In the lab, NaSbTe2 (alloy, Fm-3m) shows a band gap of 0.47 eV. When NaSbTe2 (space group R-3m) is calculated with DFT (r2SCAN), the calculated lowest direct bandgap is 1.275 eV. When Rb2TeO2F4 (space group I4/m) (-2.25% axial strain in the [100] direction) is calculated with DFT (r2SCAN), the calculated lowest direct bandgap is 4.019 eV. When BSiPN4 (space group R3) is calculated with DFT (r2SCAN), the calculated lowest direct bandgap is 5.253 eV. When Hg2Sn4S3Te3 (space group Pm) (under 2 GPa) is calculated with HSEsol, the calculated lowest direct bandgap is 0.970 eV. When LiBa4AgC2O10 (space group I-42m) is calculated with r²SCAN0, the calculated lowest direct bandgap is 4.434 eV. We ran AM05 on defect chalcopyrite Ga2CdTe4 (space group I-4) (lattice fixed to that of MgGa2Te4) and found that its calculated lowest direct bandgap is 1.233 eV. We ran hybrid DFT (HSE06) on Zn2Mg4Ba3Sb6 (space group P31m) and found that its calculated lowest direct bandgap is 1.238 eV and its harmonic mean of the directional hole effective masses is 0.208 mₑ. We ran hybrid DFT (HSE06) on full-Heusler AuBa2Sb and found that its calculated lowest direct bandgap is 1.353 eV. When the (100) facet of TiCaN2 (space group Pmmn) (thickness t = 5.4 Å) is calculated with hybrid DFT (HSE06), the calculated lowest direct bandgap is 2.696 eV. As measured, AgSbS2 (C2/c) has a band gap of 1.7 eV (miargyrite). We ran PBEsol+D3 on α-AgSbS2 (space group C2/c) and found that its calculated lowest direct bandgap is 1.411 eV. In the lab, unstrained CdSe (P63mc) shows a band gap of 1.7 eV (300 K). We ran DD-r²SCANH on wurtzite CdSe (space group P63mc) (-2.25% uniaxial strain along [11-20]) and found that its calculated lowest direct bandgap is 1.588 eV. We ran GW (G0W0@r²SCAN) on BaGeAs2O8 (space group C2/m) (under biaxial strain of -1% in the (001) plane) and found that its calculated lowest direct bandgap is 6.158 eV. We ran hybrid DFT (HSE06) on NaCsSeF6 (space group P312) (under biaxial strain of +1% in the (0001) plane) and found that its calculated lowest direct bandgap is 5.837 eV. When CaOF (space group C2/m) (+3.6% biaxial strain in the (001) plane) is calculated with PBEsol+D3(BJ)-ATM, the calculated lowest direct bandgap is 4.089 eV. We ran r²SCAN+D3(BJ) on SiTe (space group C2) and found that its calculated lowest direct bandgap is 0.869 eV. When GaAlSc2N4 (space group C2/m) (under biaxial strain of -1.2% in the (001) plane) is calculated with BLYP, the calculated lowest direct bandgap is 1.796 eV. When SrO2 (space group Cmcm) (+2% biaxial strain in the (001) plane, other dimensions held) is calculated with DFT (PBEsol), the calculated lowest direct bandgap is 2.849 eV. We ran GW (G0W0@r²SCAN) on ScInGe2O7 (space group C2) and found that its calculated lowest direct bandgap is 5.210 eV. We ran TPSSh on TeO3 (space group R-3c) (-2.4% uniaxial strain along [0001]) and found that its calculated lowest direct bandgap is 2.627 eV. We ran hybrid DFT (HSE06) on ZnCd3SeTe3 (space group Pmm2) and found that its calculated lowest direct bandgap is 1.488 eV. When the (11-20) facet of HgCdSSe (space group P3m1) (thickness t = 10.6 Å) is calculated with BEEF-vdW, the calculated lowest direct bandgap is 1.039 eV. When MgPbSrH6 (space group P3m1) (lattice fixed to that of BaSrMgH6) is calculated with WC, the calculated lowest direct bandgap is 2.131 eV. We ran hybrid DFT (HSE06) on Na2H4InO4F (space group P4/nmm) and found that its calculated lowest direct bandgap is 5.133 eV and its harmonic mean of the directional hole effective masses is 4.287 mₑ. When Ti2GeSiO8 (space group I-4) is calculated with hybrid DFT (HSE06), the calculated lowest direct bandgap is 4.230 eV.